According to DFT-PBEsol, Ge2 La3 Ni2 (Pbcm, No. 57) has a computed band gap of 0.00 eV.

According to DFT-HSE06, At1 Bi1 Ca1 O2 (I4mm, No. 107) has a computed band gap of 1.88 eV.

At the DFT-HSE06 level, Fe2Pt7 (Fmmm) shows a computed band gap of 0.00 eV.

According to DFT-HSE06, C19H24N4O3 (P1) has a computed band gap of 3.96 eV.

At the DFT-HSE06 level, cubic antiperovskite Sr$_{3}$NSb ((001) plane strained biaxially by -3%, remaining dimensions unchanged) shows a computed band gap of 0.74 eV. As measured, unstrained Sr3NSb (Pm-3m) has a band gap of 1.15 eV (powder, diffuse reflectance).

According to DFT-HSE06, ordered Rb$_{0.5}$K$_{0.5}$NaTe (P4mm, No. 99) has a computed band gap of 2.83 eV.

According to HSEsol, Co1 O6 Pb1 Ru1 (P312, No. 149) (under an applied pressure of 6 GPa) (remark: doubtful) has a computed band gap of 1.08 eV.

At the DFT-HSE06 level, In1 Nb1 O6 Ra2 (Fm$\bar{3}$m, No. 225) shows a computed band gap of 5.07 eV.

At the DFT-r2SCAN level, Al11 Ba28 (Imm2, No. 44) shows a computed band gap of 0.00 eV.

At the r²SCAN+rVV10 level, Ba5SrO6 (C2/m) shows a computed band gap of 2.42 eV.

At the DFT-HSE06 level, SrCaS2 (P63/mmc) shows a computed band gap of 3.18 eV.

At the DFT-HSE06 level, C4 Hf2 Mo1 Si1 (P3m1, No. 156) shows a computed band gap of 0.00 eV.

According to PBEsol+DMFT, Hf1 N1 V2 (Cmc2$_{1}$, No. 36) has a computed band gap of 0.00 eV.

At the AM05 level, Bi1 La2 Sb1 Y1 (Pmc2$_{1}$, No. 26) shows a computed band gap of 0.00 eV.

At the DFT-HSE06 level, Cs1 O4 Rb1 U1 (I4mm, No. 107) shows a computed band gap of 3.72 eV.

At the DFT-HSE06 level, K2 P2 Pd1 S6 (Pnma, No. 62) shows a computed band gap of 2.24 eV.